Simulation summary

Crystal & Symmetry & Case & Method & Atomic volume [Å3/atom] & experiment \\
\hline
C$_{18}$H$_{12}$F$_3$NO$_3$ & No. 2 & - & r2SCAN+rVV10 & 10 & - \\
NiPdSi & P-62m & - & DFT-r2SCAN & 12 & - \\
C5 Sc1 Ta4 & No. 87 & - & DFT-r2SCAN & 11 & - \\
Ag1 Au1 & No. 51 & (1+1) SL & DFT-HSE06 & 18 & - \\
Ga2 Ir1 & No. 71 & - & r2SCAN+SOC & 14 & Ga2 Ir1 (Cmcm): volume 15.32 Å³/atom (diffraction) \\
B2 N4 Nd3 & No. 71 & - & DFT-r2SCAN & 13 & - \\
B1 Hf4 P3 & No. 221 & under 3 GPa & DFT-PBEsol & 16 & - \\
O8 P2 Sr1 V1 & No. 12 & - & r2SCAN+U & 13 & - \\
C18H12Cl2N2O4 & P-1 & - & r2SCAN+rVV10 & 10 & volume 10.39 Å³/atom (293 K, diffraction) \\
niobium metal & No. 227 & - & DFT (LDA) & 18 & Nb (Im-3m): volume 18.07 Å³/atom (diffraction) \\
La2NiCuZn4 & Amm2 & - & DFT-r2SCAN & 19 & - \\
Cu1 Hg4 & No. 139 & - & DFT-HSE06 & 22 & - \\
Sc3AlN4 & I4/mmm & at 5 GPa & DFT-r2SCAN & 11 & - \\
ordered MgSe$_{0.5}$S$_{0.5}$ & No. 29 & (2+2) SL & PET-OMat-S (machine-learned potential) & 25 & - \\
Ac1 Cu1 O6 S1 & No. 149 & - & DFT-HSE06 & 12 & - \\
Sb1 Si1 Ta1 & No. 129 & - & DFT-r2SCAN & 18 & - \\
Ba1 Cs1 H1 O4 Si1 & No. 4 & - & DFT-r2SCAN & 18 & - \\
Cr2 Ni1 Rh6 & No. 69 & - & DFT-r2SCAN & 13 & - \\
As1 Cu2 O4 & No. 141 & - & r2SCAN+U & 11 & - \\
ordered RbBr$_{0.5}$I$_{0.5}$ & No. 166 & - & optB88-vdW & 45 & - \\
Ga4 N3 Sb1 & No. 6 & - & DFT-PBEsol & 16 & - \\
As32 Be16 C1 Si15 & No. 82 & - & r2SCANh & 19 & - \\
Ca1 In1 Sc1 & No. 62 & - & DFT-r2SCAN & 28 & - \\
Ir1 Tc3 & No. 194 & - & DFT-r2SCAN & 14 & - \\
ordered Hf$_{0.5}$Zr$_{0.5}$B$_2$ & No. 191 & (2+2) SL & TM & 10 & - \\
Ag1 As1 Zn1 & No. 216 & - & r2SCAN+rVV10 & 19 & - \\
Ga1 In2 Se4 Tl1 & No. 23 & - & r2SCAN+rVV10 & 27 & - \\
C3 Cr1 Mo3 & No. 59 & - & DFT-r2SCAN & 11 & - \\
ordered In$_{0.25}$Ga$_{0.75}$As & No. 38 & - & DFT-HSE06 & 24 & - \\
C4 Ti3 W1 & No. 139 & - & DFT-r2SCAN & 10 & - \\
B2 I8 Mn1 & No. 12 & - & r2SCAN+U+rVV10 & 36 & - \\
CaCu4P3 & P4/mmm & - & DFT-r2SCAN & 15 & - \\